Calculated properties

Formula & Symmetry & Case & Functional & Remark & Result & experiment \\
\hline
ordered Ag$_{2}$Se$_{0.5}$S$_{0.5}$ & P4mm, no. 99 & - & r²SCAN & - & electrons per atom (filled shells, Ag 4d) 9.8; band centre from the valence band top (filled shells, Ag 4d) -3.92 eV; electrons per atom (filled shells, Se 4p) 4.8; band centre from the valence band top (filled shells, Se 4p) -2.98 eV; electrons per atom (filled shells, S 3p) 4.9; band centre from the valence band top (filled shells, S 3p) -3.13 eV & - \\
Au$_{2}$Sb$_{3}$Xe$_{2}$F$_{19}$ & P-1, no. 2 & - & r²SCAN+rVV10 & - & electrons per atom (filled shells, Xe 5p) 5.6; band centre from the valence band top (filled shells, Xe 5p) -2.27 eV; electrons per atom (filled shells, F 2p) 5.6; band centre from the valence band top (filled shells, F 2p) -3.53 eV & - \\
CrMnFe$_{2}$ intermetallic & F-43m, no. 216 & - & r²SCAN & - & wavelength (dip in reflectance) 540 nm; reflectance (dip in reflectance) 54 % & - \\
PNO2F6 & Cmmm & at 1.5 GPa & r²SCAN+D3(BJ) & without LO-TO splitting & highest zone-center phonon 2459 cm⁻¹ & - \\
CaSi on AlN(000-1) & - & - & r²SCAN & - & interface energy 1.62 J/m² & - \\
PdTeSe$_{2}$ & P2/c, no. 13 & - & r²SCAN & - & interband ε2 (3 eV) 8.4; interband ε2 (5 eV) 2.8 & - \\
hafnium monoboride & I4$_{1}$/amd, no. 141 & - & r²SCAN & - & density 12.17 g/cm³; energy above competing phases 68 meV/atom; cohesive energy 7.01 eV/atom; states at Fermi level 0.39 per eV per atom & HfB (phase not stated): density 12.8 g/cm³ \\
Mg$_{2}$Au$_{2}$Al intermetallic & P4/mbm, no. 127 & - & r²SCAN & - & unscreened plasma energy of free electrons 7.35 eV; least unscreened plasma energy over polarisations 7.23 eV; lowest plasmon 8.82 eV; plasmonic quality −ε1/ε2 at 633 nm 2.1; sunlight absorbed by an opaque piece 14 %; daylight through a 10 nm film 26 % & - \\
Zr$_{2}$TiRh$_{5}$ intermetallic & Pbam, no. 55 & - & r²SCAN & - & formation energy -0.89 eV per atom & - \\
hexagonal tantalum disilicide & - & - & vdW-DF3-opt2 & - & lattice constant a 4.792 Å; lattice constant c 6.583 Å & a = 4.784, c = 6.568 Å \\
GaZn$_{2}$O$_{2}$N & Cmc2$_{1}$, no. 36 & temp. 600 K & r²SCAN & - & lattice thermal conductivity 16 W/(m K); isotopically pure lattice thermal conductivity 16 W/(m K); lattice thermal conductivity in 100 nm grains 8.5 W/(m K); lattice thermal diffusivity 4.8 mm²/s; isochoric heat capacity 3.29 MJ/(m³ K); heat capacity weighted anharmonic linewidth percent of frequency 2.3 & - \\
lanthanum oxyselenide & P6$_{3}$/mmc, no. 194 & - & r²SCAN & - & vibrational free energy (50 K) 40 meV/atom; vibrational free energy (100 K) 37 meV/atom; vibrational free energy (200 K) 21 meV/atom; vibrational free energy (298 K) -5 meV/atom; vibrational free energy (600 K) -125 meV/atom; vibrational free energy (1000 K) -343 meV/atom & - \\
MnTiP$_{2}$O$_{8}$ & P2$_{1}$/m, no. 11 & temp. 300 K & r²SCAN+U & - & lattice thermal conductivity 5.6 W/(m K); isotopically pure lattice thermal conductivity 5.6 W/(m K); lattice thermal conductivity in 100 nm grains 3.8 W/(m K); lattice thermal diffusivity 2.5 mm²/s; isochoric heat capacity 2.23 MJ/(m³ K); heat capacity weighted anharmonic linewidth percent of frequency 1.8 & - \\
CrAsS3 & Pnma & at 600 K & r²SCAN+rVV10 & - & median speed (heat carriers along the best direction) 2.3 km/s; median lifetime (heat carriers along the best direction) 3.8 ps & - \\
BaAcPuO6 & P-31c & - & r²SCAN & - & formation energy -2.96 eV per atom & - \\
cubic Nb$_{3}$Sn (100)/orthorhombic GeAsSe (001) interface & - & - & r²SCAN+rVV10 & - & shortest distance across 2.52 Å; interface dipole -1.81 eV & - \\
tungsten digermanide & Pnma, no. 62 & - & r²SCAN & - & thermal expansion at 300 K (a) 7.9 ppm/K; thermal expansion at 300 K (b) 6.0 ppm/K; thermal expansion at 300 K (c) 8.0 ppm/K & - \\
Pb$_{5}$P$_{3}$O$_{12}$Br & P6$_{3}$/m, no. 176 & - & r²SCAN & - & mean electronic permittivity 4.19 & - \\
Au5Zn4Al & P4/mmm & - & HSE12+SOC & - & computed band gap 0.00 eV & - \\
Sr$_{2}$YRh$_{4}$Sn$_{3}$ intermetallic & P-4m2, no. 115 & - & r²SCAN & - & colour CIELAB (L*) 76; colour CIELAB (a*) -2; colour CIELAB (b*) 1; colour CIELAB (C*) 3 & - \\
Hf$_{2}$ZrCo intermetallic & Cmcm, no. 63 & - & r²SCAN & - & computed band gap with spin-orbit coupling 0.00 eV & - \\
Zr$_{2}$VFe$_{3}$ intermetallic & R-3m, no. 166 & - & r²SCAN & - & nearest neighbours (V–Fe) 2.52 Å; nearest neighbours (Zr–Fe) 2.96 Å & - \\
WAl$_{5}$ intermetallic & P6$_{3}$22, no. 182 & - & r²SCAN & - & highest mode slope 4.2 cm-1/GPa; highest mode Gruneisen parameter 1.38; least Gruneisen parameter of modes from 50 cm-1 1.1; bulk modulus 139 GPa & - \\
lanthanum palladium oxide La$_{8}$Pd$_{4}$O$_{21}$ & P6$_{3}$cm, no. 185 & - & r²SCAN & - & volume 13.9 Å³ per atom & - \\